Within DFT-PBE, Ba1 Si2 (space group R-3m, rhombohedral) is found to have a density of states within about 0.2 eV of the Fermi level of 0.426 states/eV per atom and a mean Fermi velocity of 3.733 10⁵ m/s.
cubic TiC was studied in SCAN, where its density of states within about 0.2 eV of the Fermi level equals 0.128 states/eV per atom.
Within DFT-PBEsol, Ge2 La1 (space group I4/mmm, tetragonal) is found to have a density of states within about 0.2 eV of the Fermi level of 0.511 states/eV per atom and a mean Fermi velocity of 6.152 10⁵ m/s.
Within DFT-PBE, Mo1 N2 V1 (space group P-6m2, hexagonal) is found to have a density of states within about 0.2 eV of the Fermi level of 0.423 states/eV per atom and a mean Fermi velocity of 3.522 10⁵ m/s.
Au2 La1 (space group P6/mmm, hexagonal) was studied in DFT (LDA), where its density of states within about 0.2 eV of the Fermi level equals 0.786 states/eV per atom and its mean Fermi velocity equals 4.511 10⁵ m/s.
Ba1 Co2 La1 O6 (space group P4/mmm, tetragonal) (+2% isotropic strain within the (001) plane) was studied in DFT-PBEsol, where its density of states within about 0.2 eV of the Fermi level equals 0.734 states/eV per atom, its spin polarisation near the Fermi level equals -74.02 %, its energy relative to the unstrained cell equals 6.369 meV/atom and its mean in-plane stress, positive in tension equals 4.975 GPa.
AuPd2InSn2 (space group P-3m1) was studied in DFT (r2SCAN), where its density of states within about 0.2 eV of the Fermi level equals 0.356 states/eV per atom, its Drude plasma energy (mean over directions) equals 7.065 eV, its Drude plasma energy (in the basal plane) equals 7.198 eV, its Drude plasma energy (along c) equals 6.790 eV, its resistivity times mean free path, ρλ (mean over directions) equals 9.996 10⁻¹⁶ Ω m² and its resistivity times mean free path, ρλ (in the basal plane) equals 9.652 10⁻¹⁶ Ω m².
AuGa2 (space group Fm-3m) was studied in DFT (r2SCAN), where its density of states within about 0.2 eV of the Fermi level equals 0.292 states/eV per atom, its mean Fermi velocity equals 11.58 10⁵ m/s, its Drude plasma energy (mean over directions) equals 7.728 eV and its resistivity times mean free path, ρλ (mean over directions) equals 10.51 10⁻¹⁶ Ω m².
In2 Li3 (space group R-3m, rhombohedral) (+4.5% [1-100]/[0001] shear strain) was studied in DFT-PBE, where its density of states within about 0.2 eV of the Fermi level equals 0.217 states/eV per atom, its energy relative to the unstrained cell equals 2.297 meV/atom, its shear stress equals 0.909 GPa, its Drude plasma energy (mean over directions) equals 5.383 eV and its resistivity times mean free path, ρλ (mean over directions) equals 16.93 10⁻¹⁶ Ω m².
Within DFT-PBEsol, TiTaRu2 (space group P2/m) is found to have a density of states within about 0.2 eV of the Fermi level of 0.867 states/eV per atom and a mean Fermi velocity of 4.800 10⁵ m/s.
L12 ScGa3 was studied in DFT (r2SCAN), where its density of states within about 0.2 eV of the Fermi level equals 0.398 states/eV per atom.
Within WC, TaP (space group P-6m2) is found to have a density of states within about 0.2 eV of the Fermi level of 0.147 states/eV per atom.
Within DFT (LDA), B2 LuIr (remark: doubtful: the k-mesh, or the interpolation on it, may be too coarse) is found to have a density of states within about 0.2 eV of the Fermi level of 0.203 states/eV per atom and a mean Fermi velocity of 2.424 10⁵ m/s.
Within SCAN, Heusler ScNi2Sn (space group Fm-3m) is found to have a density of states within about 0.2 eV of the Fermi level of 0.587 states/eV per atom and a mean Fermi velocity of 3.966 10⁵ m/s.
Within DFT (r2SCAN), Ag1 Au1 In1 Sn1 (space group P3m1, trigonal) is found to have a density of states within about 0.2 eV of the Fermi level of 0.321 states/eV per atom and a mean Fermi velocity of 10.85 10⁵ m/s.
Within DFT (LDA), Mo2 W1 (space group P-3m1, trigonal) is found to have a density of states within about 0.2 eV of the Fermi level of 0.555 states/eV per atom and a mean Fermi velocity of 7.767 10⁵ m/s.
Within r2SCAN+D3(BJ)-ATM, Ag1 Al1 Cu2 (space group P-6m2, hexagonal) (in the AgCu2Sn lattice) is found to have a density of states within about 0.2 eV of the Fermi level of 0.343 states/eV per atom.
Within DFT (r2SCAN), CsCl-type ScRu is found to have a density of states within about 0.2 eV of the Fermi level of 0.793 states/eV per atom, a mean Fermi velocity of 5.906 10⁵ m/s, a Drude plasma energy (mean over directions) of 7.669 eV and a resistivity times mean free path, ρλ (mean over directions) of 6.422 10⁻¹⁶ Ω m².
alpha-Ti (space group P63/mmc, hexagonal) (-3.6% isotropic strain within the (0001) plane) was studied in DFT-PBEsol, where its density of states within about 0.2 eV of the Fermi level equals 1.069 states/eV per atom, its Drude plasma energy (mean over directions) equals 3.696 eV, its Drude plasma energy (in the basal plane) equals 3.496 eV, its Drude plasma energy (along c) equals 4.069 eV, its resistivity times mean free path, ρλ (mean over directions) equals 12.25 10⁻¹⁶ Ω m² and its resistivity times mean free path, ρλ (in the basal plane) equals 14.33 10⁻¹⁶ Ω m². Measurements on unstrained Ti (P63/mmc) find a plasma energy of 2.52 eV (Drude fit by eye to infrared optical constants).
Within DFT (r2SCAN), Co1 Ti1 (space group Pm-3m, cubic) (in the CoGa lattice) is found to have a density of states within about 0.2 eV of the Fermi level of 0.626 states/eV per atom, a mean Fermi velocity of 4.598 10⁵ m/s, a spin polarisation near the Fermi level of 66.99 % and a largest spin moment on one atom of 1.100 μB.
Within DFT-PBE, β-MoB2 (space group R-3m, rhombohedral) (+1.5% isotropic strain within the (0001) plane) is found to have a density of states within about 0.2 eV of the Fermi level of 0.311 states/eV per atom.
α-Sn (+0.75% isotropic strain within the (110) plane) was studied in MS2, where its density of states within about 0.2 eV of the Fermi level equals 0.050 states/eV per atom.
Within DFT (LDA), hcp Zn is found to have a density of states within about 0.2 eV of the Fermi level of 0.186 states/eV per atom, a Drude plasma energy (mean over directions) of 9.085 eV, a Drude plasma energy (in the basal plane) of 8.595 eV, a Drude plasma energy (along c) of 9.991 eV, a resistivity times mean free path, ρλ (mean over directions) of 9.544 10⁻¹⁶ Ω m² and a resistivity times mean free path, ρλ (in the basal plane) of 10.24 10⁻¹⁶ Ω m². Experiment gives it a plasma energy of 10.01 eV and a plasma energy of 10 eV.
Within optB86b-vdW, a sheet of VWMoS6 is found to have a density of states within about 0.2 eV of the Fermi level of 0.459 states/eV per atom.
L12 YIn3 was studied in DFT-PBEsol, where its density of states within about 0.2 eV of the Fermi level equals 0.477 states/eV per atom, its shear modulus (Hill average) equals 30.43 GPa, its Young's modulus (Hill average) equals 78.59 GPa, its elastic constant C11 equals 100.5 GPa, its elastic constant C12 equals 43.97 GPa and its elastic constant C44 equals 31.97 GPa.
rock salt ScBi was studied in WC, where its density of states within about 0.2 eV of the Fermi level equals 0.198 states/eV per atom and its mean Fermi velocity equals 6.386 10⁵ m/s.
C54-TiSi2 (-0.75% uniaxial strain parallel to [010]) was studied in DFT (r2SCAN), where its density of states within about 0.2 eV of the Fermi level equals 0.337 states/eV per atom, its Drude plasma energy (mean over directions) equals 5.391 eV and its resistivity times mean free path, ρλ (mean over directions) equals 12.01 10⁻¹⁶ Ω m². Measurements on unstrained TiSi2 (Fddd) find a plasma energy of 4.2 eV (Drude fit to optical constants).
Within LAK, Al2 Ta1 (space group Fmmm, orthorhombic) (in the TaW2 lattice) is found to have a density of states within about 0.2 eV of the Fermi level of 0.478 states/eV per atom and a mean Fermi velocity of 7.035 10⁵ m/s.
Within DFT (LDA), Ga2NP (space group P3m1) (on the lattice of Al2NP) is found to have a density of states within about 0.2 eV of the Fermi level of 0.079 states/eV per atom.
CrB-type NbB (space group Cmcm, orthorhombic) was studied in DFT (r2SCAN), where its density of states within about 0.2 eV of the Fermi level equals 0.227 states/eV per atom, its mean Fermi velocity equals 6.102 10⁵ m/s, its Drude plasma energy (mean over directions) equals 4.861 eV and its resistivity times mean free path, ρλ (mean over directions) equals 14.49 10⁻¹⁶ Ω m².
Within DFT-PBEsol, tetragonal Pt2Si is found to have a density of states within about 0.2 eV of the Fermi level of 0.250 states/eV per atom, a mean Fermi velocity of 10.52 10⁵ m/s, a shear modulus (Hill average) of 68.69 GPa, a Young's modulus (Hill average) of 187.5 GPa, an elastic constant C11 of 315.3 GPa and an elastic constant C12 of 218.4 GPa.
Within DFT (r2SCAN), CuRh (space group P-3m1) is found to have a density of states within about 0.2 eV of the Fermi level of 1.069 states/eV per atom, a mean Fermi velocity of 3.471 10⁵ m/s, a Drude plasma energy (mean over directions) of 6.393 eV, a Drude plasma energy (in the basal plane) of 6.682 eV, a Drude plasma energy (along c) of 5.773 eV and a resistivity times mean free path, ρλ (mean over directions) of 6.730 10⁻¹⁶ Ω m².